Computed values

Experiment gives Li2AgSn (F-43m) a = 6.552 Å (Li2EX series). According to PBEsol, Li2AgSn (space group F-43m) has a lattice constant a of 6.481 Å, a density of 5.867 g/cm³ and a mean distance to the nearest neighbour of 2.806 Å.
When unstrained ZnS (4H, P63mc) is measured, a = 3.82, c = 12.48 Å. When unstrained ZnS (wurtzite, P63mc) is measured, the density is 4.087 g/cm³ (298 K, artificial, 0.15% Fe total impurity). According to r²SCAN, 4H-ZnS (space group P63mc) (+1% uniaxial strain along [11-20]) has a lattice constant a of 3.806 Å, a lattice constant c of 12.45 Å, a density of 4.116 g/cm³, a mean distance to the nearest neighbour of 2.334 Å, a shortest distance from Zn to its first shell of neighbours of 2.334 Å and a longest distance from Zn to its first shell of neighbours of 2.340 Å.
According to r²SCAN, a Fe-on-Pt substitution (Fe(Pt)) in PtNiAl₂ (space group I4̄m2) (1 of 9 replaced) has a lattice constant a of 3.613 Å, a lattice constant c of 8.052 Å, a mean distance from the doped site to its 12 nearest neighbours of 2.622 Å and a change in volume per atom of -0.506 %.
At the r²SCAN level, TaNbN₂ (space group Pmm2) (Pmm2-type order, 33% pairs of dissimilar atoms) shows a lattice constant a of 2.912 Å, a lattice constant b of 9.034 Å, a lattice constant c of 10.44 Å, a density of 10.95 g/cm³ and a mean distance to the nearest neighbour of 2.082 Å.
At the r²SCAN level, a Pt-on-Ag substitution (Pt(Ag)) (site 3 of 3) in Ag₃P₁₁ (space group Cm) (1 of 6 replaced) shows a lattice constant a of 13.04 Å, a lattice constant b of 7.514 Å, a lattice constant c of 6.556 Å, a mean distance from the doped site to its 4 nearest neighbours of 2.357 Å and a change in volume per atom of -2.627 %.
In the lab, unstrained ZnSnSb2 (chalcopyrite, I-42d) shows a = 6.273, c = 12.546 Å (298 K) and a density of 5.752 g/cm³ (X-ray). At the r²SCAN level, zinc tin antimonide (ZnSnSb₂) (space group I4̄2d) (uniaxially strained by -2% along [110]) shows a lattice constant a of 6.250 Å, a lattice constant c of 12.79 Å, a density of 5.687 g/cm³, a mean distance to the nearest neighbour of 2.676 Å, a shortest distance from Sb to its first shell of neighbours of 2.628 Å and a longest distance from Sb to its first shell of neighbours of 2.833 Å.
According to PBEsol, a Ga-on-Co substitution (Ga(Co)) (next to 9 Co and 3 Pd) in MnFe₂Co₄Pd₂ (space group P3m1) (x_Ga = 25%) has a lattice constant a of 2.660 Å, a lattice constant c of 18.00 Å, a mean distance from the doped site to its 12 nearest neighbours of 2.610 Å and a change in volume per atom of 5.354 %.
Experimentally, unstrained GaN (wurtzite, P63mc) has a = 3.19, c = 5.19 Å (300 K) and a density of 6.1 g/cm³ (300 K). According to r²SCAN, gallium(III) nitride (GaN) (uniaxially strained by -1.2% along [112̄0]) has a lattice constant a of 3.189 Å, a lattice constant c of 5.203 Å, a density of 6.118 g/cm³, a mean distance to the nearest neighbour of 1.943 Å, a shortest distance from Ga to its first shell of neighbours of 1.943 Å and a longest distance from Ga to its first shell of neighbours of 1.955 Å.
According to HSE06, Sr₂Ag₂PAs (space group P6̄m2) (at 3 gigapascals) has a lattice constant a of 4.437 Å, a lattice constant c of 8.108 Å, a density of 5.969 g/cm³, a mean distance to the nearest neighbour of 2.791 Å, a shortest distance from Sr to its first shell of neighbours of 3.249 Å and a longest distance from Sr to its first shell of neighbours of 3.284 Å.
In experiments on C5H5Br2N (Pca21), a = 14.273, b = 4.601, c = 10.753 Å (297 K, diffraction, on the paper's own axes). At the r2SCAN+D3(BJ) level, C₅H₅Br₂N (space group Pca2₁) (at 3 gigapascals) shows a lattice constant a of 14.12 Å, a lattice constant b of 4.001 Å, a lattice constant c of 10.40 Å, a density of 2.700 g/cm³, a mean distance to the nearest neighbour of 1.230 Å and a shortest distance from N to its first shell of neighbours of 1.058 Å.
Experiment gives MnNiSb (F-43m) a = 5.929 Å. According to revPBE, C1b MnNiSb has a lattice constant a of 5.953 Å.
In the lab, Hf2Au (I4/mmm) shows a = 3.231, c = 11.606 Å (C11b). At the PBE level, Hf₂Au (space group I4/mmm) shows a lattice constant a of 3.249 Å and a lattice constant c of 11.736 Å.
According to PBEsol, Ag₄C₄N₄Te₃S (space group Pm) (under biaxial strain of +3% in the (001) plane) has a lattice constant a of 7.645 Å, a lattice constant b of 4.616 Å, a lattice constant c of 11.61 Å, a density of 3.857 g/cm³, a mean distance to the nearest neighbour of 1.614 Å and a shortest distance from Ag to its first shell of neighbours of 2.158 Å.
At the r²SCAN level, a W-on-Nb substitution (W(Nb)) in Sr₃Nb₄O₁₂ (space group Im3̄) (1 of 8 replaced) shows a lattice constant a of 7.977 Å, a mean distance from the doped site to its 6 nearest neighbours of 1.966 Å and a change in volume per atom of -0.632 %.
According to r²SCAN, a Ga-on-Mn substitution (Ga(Mn)) in BaMn₂PAs (space group I4mm) (1 of 10 replaced) has a lattice constant a of 4.169 Å, a lattice constant c of 13.23 Å, a mean distance from the doped site to its 4 nearest neighbours of 2.483 Å and a change in volume per atom of 16.04 %.
According to HSE06, MgCd₂Se₃ (space group Cmc2₁) (under biaxial strain of +1% in the (001) plane) has a lattice constant a of 13.04 Å, a lattice constant b of 7.527 Å, a lattice constant c of 6.948 Å, a density of 4.735 g/cm³, a mean distance to the nearest neighbour of 2.615 Å and a shortest distance from Cd to its first shell of neighbours of 2.669 Å.
At the PBEsol level, Ba2IrPtO6 (space group P-3m1) shows a lattice constant a of 5.583 Å, a lattice constant c of 5.537 Å, a density of 8.419 g/cm³ and a mean distance to the nearest neighbour of 2.176 Å.
At the r²SCAN level, CaAuZn3 (space group I4mm) shows a lattice constant a of 4.137 Å, a lattice constant c of 11.24 Å, a density of 7.480 g/cm³ and a mean distance to the nearest neighbour of 2.659 Å.
According to r²SCAN, TaNb3V4Al4 (space group Pmm2) has a lattice constant a of 4.933 Å, a lattice constant b of 5.130 Å, a lattice constant c of 7.357 Å, a density of 6.880 g/cm³, a mean distance to the nearest neighbour of 2.649 Å and a shortest distance from Al to its first shell of neighbours of 2.557 Å.
According to r²SCAN, TiRu₃Al₅ (space group Imm2) (at 5 gigapascals) has a lattice constant a of 4.146 Å, a lattice constant b of 12.09 Å, a lattice constant c of 5.803 Å, a density of 5.550 g/cm³, a mean distance to the nearest neighbour of 2.484 Å and a shortest distance from Ti to its first shell of neighbours of 2.460 Å.
According to r²SCAN, substitutional Bi (Bi(Pt)) in platinum (Pt) (1 of 27 replaced) has a lattice constant a of 3.967 Å, a mean distance from the doped site to its 12 nearest neighbours of 2.830 Å and a change in volume per atom of 2.053 %.
At the r²SCAN level, CaScSe₂ (space group R3̄m) shows a lattice constant a of 3.982 Å, a lattice constant c of 19.92 Å, a density of 4.425 g/cm³, a mean distance to the nearest neighbour of 2.803 Å and a shortest distance between two atoms of 2.769 Å.
At the rVV10 level, VSnS₄ (space group C2/m) shows a lattice constant a of 23.36 Å, a lattice constant b of 3.523 Å, a lattice constant c of 6.392 Å, a density of 3.898 g/cm³, a mean distance to the nearest neighbour of 2.417 Å and a β of the conventional cell of 105.2 °.
When unstrained Ag3AsSe3 (R3c) is measured, a = 11.299, c = 8.759 Å (diffraction). According to r²SCAN, Ag₃AsSe₃ (space group R3c) (under biaxial strain of -0.75% in the (0001) plane) has a lattice constant a of 11.29 Å, a lattice constant c of 9.093 Å, a density of 6.313 g/cm³, a mean distance to the nearest neighbour of 2.483 Å, a shortest distance from Ag to its first shell of neighbours of 2.551 Å and a longest distance from Ag to its first shell of neighbours of 2.845 Å.
At the r²SCAN level, a Se-on-As substitution (Se(As)) (next to 4 Ga) in Ga₄BAs₅ (space group I4̄) (1 of 15 replaced) shows a lattice constant a of 8.700 Å, a lattice constant c of 5.537 Å, a mean distance from the doped site to its 4 nearest neighbours of 2.531 Å and a change in volume per atom of 1.555 %.
At the MS2 level, Tl₂Hg₃S₄ (space group C2/c) shows a lattice constant a of 11.698 Å, a lattice constant b of 6.697 Å, a lattice constant c of 13.173 Å and a cell angle β of 114.75 degrees.
According to r²SCAN, YSc₂GaN₄ (space group Cmmm) (under biaxial strain of -1.6% in the (001) plane) has a lattice constant a of 6.236 Å, a lattice constant b of 9.130 Å, a lattice constant c of 3.236 Å, a density of 5.490 g/cm³, a mean distance to the nearest neighbour of 2.227 Å and a shortest distance from Ga to its first shell of neighbours of 2.170 Å.
According to HSE06, a Cd-on-Zn substitution (Cd(Zn)) (site 1 of 6) in AgZn₃InS₅ (space group P1) (1 of 12 replaced) has a lattice constant a of 6.484 Å, a lattice constant b of 6.869 Å, a lattice constant c of 10.47 Å, a mean distance from the doped site to its 4 nearest neighbours of 2.524 Å and a change in volume per atom of 1.236 %.
At the r²SCAN level, BaMg₈Al₄ (space group I4/mmm) shows a lattice constant a of 10.04 Å and a lattice constant c of 5.787 Å.
At the r²SCAN level, Rb₂MgGeTe₄ (space group I4̄2m) shows a lattice constant a of 8.907 Å, a lattice constant c of 7.238 Å, a density of 4.501 g/cm³, a mean distance to the nearest neighbour of 2.895 Å, a shortest distance from Mg to its first shell of neighbours of 2.838 Å and a longest distance from Mg to its first shell of neighbours of 2.838 Å.
As measured, GeS (Pnma) has a = 10.494, b = 3.642, c = 4.305 Å (orthorhombic layered, single crystal, 300 K, single-crystal XRD, on the paper's own axes) and a density of 4.24 g/cm³ (orthorhombic, single crystal, calculated from X-ray cell). At the r2SCAN+rVV10 level, orthorhombic germanium monosulfide (space group Pnma) shows a lattice constant a of 10.58 Å, a lattice constant b of 3.606 Å, a lattice constant c of 4.420 Å, a density of 4.124 g/cm³, a mean distance to the nearest neighbour of 2.424 Å and a shortest distance from S to its first shell of neighbours of 2.424 Å.
Experiment gives Gd (P63/mmc) a = 3.63 Å (hexagonal). According to LDA, hcp gadolinium metal (space group P6₃/mmc) has a lattice constant a of 3.478 Å and a lattice constant c of 5.517 Å.